Simulation summary

r²SCAN+rVV10 gives C25H32N2O7 (P1) a ∂Eg/∂p of -98.4 meV/GPa, a calculated dE_g/d ln V of 0.83 eV, a calculated direct-gap volume deformation potential aV of 0.97 eV and a bulk modulus B of 8.4 GPa.
r²SCAN+rVV10 predicts that Cl2 H8 Mn1 N4 (C2/m) has a ∂Eg/∂p of -73.4 meV/GPa, a calculated dE_g/d ln V of 2.08 eV, a calculated direct-gap volume deformation potential aV of 2.11 eV, a fractional change in magnetic moment per fractional change in volume of 0.02 and a bulk modulus B of 28.3 GPa.
r2SCAN gives Al14 Ca11 O32 (C2) a ∂Eg/∂p of 17.8 meV/GPa, a calculated dE_g/d ln V of -1.74 eV, a calculated direct-gap volume deformation potential aV of -1.81 eV and a bulk modulus B of 97.9 GPa.
r2SCAN gives InGaS3 (P61) a ∂Eg/∂p of 60.8 meV/GPa, a calculated dE_g/d ln V of -1.96 eV, a calculated direct-gap volume deformation potential aV of -1.58 eV and a bulk modulus B of 32.2 GPa.
r2SCAN predicts that B1 Ce1 S3 (Pna21) has a ∂Eg/∂p of -14.9 meV/GPa, a calculated dE_g/d ln V of 0.83 eV, a calculated direct-gap volume deformation potential aV of 0.76 eV, a fractional change in magnetic moment per fractional change in volume of 0.11 and a bulk modulus B of 55.9 GPa.
r²SCAN+U gives Cr1 Mg1 O6 Y2 (P-1) a ∂Eg/∂p of -2.4 meV/GPa, a calculated dE_g/d ln V of 0.38 eV, a calculated direct-gap volume deformation potential aV of 0.36 eV, a fractional change in magnetic moment per fractional change in volume of 0.35 and a bulk modulus B of 161 GPa.
r²SCAN+rVV10 gives C6H14N4O2 (C2/c) a ∂Eg/∂p of -101 meV/GPa, a calculated dE_g/d ln V of 1.82 eV, a calculated direct-gap volume deformation potential aV of 2.08 eV and a bulk modulus B of 18.0 GPa.
r2SCAN predicts that C3 Cs1 N3 Ni1 S3 (P21/c) has a ∂Eg/∂p of -12.0 meV/GPa, a calculated dE_g/d ln V of 0.18 eV, a calculated direct-gap volume deformation potential aV of -0.17 eV, a fractional change in magnetic moment per fractional change in volume of 0.02 and a bulk modulus B of 14.9 GPa.
r²SCAN+rVV10 predicts that Cl3 Cs1 Yb1 (Pm-3m) has a ∂Eg/∂p of 98.9 meV/GPa, a calculated dE_g/d ln V of -3.04 eV, a calculated direct-gap volume deformation potential aV of -3.04 eV and a bulk modulus B of 30.8 GPa.
r2SCAN gives ScF3 (Pm-3m) a ∂Eg/∂p of 57.1 meV/GPa, a calculated dE_g/d ln V of -5.63 eV, a calculated direct-gap volume deformation potential aV of -5.83 eV and a bulk modulus B of 98.6 GPa. When it is measured, the bulk modulus is 60 GPa (powder, high-pressure diffraction in silicone oil).
r²SCAN+rVV10 predicts that Ba3Bi2S7 (C2/m) has a ∂Eg/∂p of -31.0 meV/GPa, a calculated dE_g/d ln V of 1.12 eV, a calculated direct-gap volume deformation potential aV of 1.74 eV and a bulk modulus B of 36.0 GPa.
r2SCAN gives Ca1 O7 Ti2 Zn2 (Imm2) a ∂Eg/∂p of 6.2 meV/GPa, a calculated dE_g/d ln V of -0.70 eV, a calculated direct-gap volume deformation potential aV of 0.39 eV and a bulk modulus B of 114 GPa.